Bi2 Mn1 Se4 [#12] by r²SCAN+rVV10 -> maximum local spin magnetic moment μ_spin within a sphere 4.38 Bohr magnetons; vs measured: ordered moment 3.45 μB (single crystal, for Mn, 4.2 K, single-crystal neutron diffraction)
Al2 Bi5 O12 [#12] by DFT (r2SCAN) -> elastic stiffness constant C11 200 GPa, elastic stiffness constant C12 103 GPa, elastic stiffness constant C13 94.6 GPa, elastic stiffness constant C22 226 GPa, elastic stiffness constant C23 92.0 GPa, elastic stiffness constant C33 194 GPa
ordered Hg0.8Cd0.2Te [#156] by r²SCAN+rVV10 -> volume per atom 34.8 Å³ per atom
Ce1 N2 Pm1 [#166], isolated O solute atom by DFT (r2SCAN) -> ΔH_sol(O on N site) -6.56 eV, heat of solution of oxygen on the nitrogen sublattice at the solubility limit -0.03 eV, volume change per O atom substituting for N -0.2 Å^3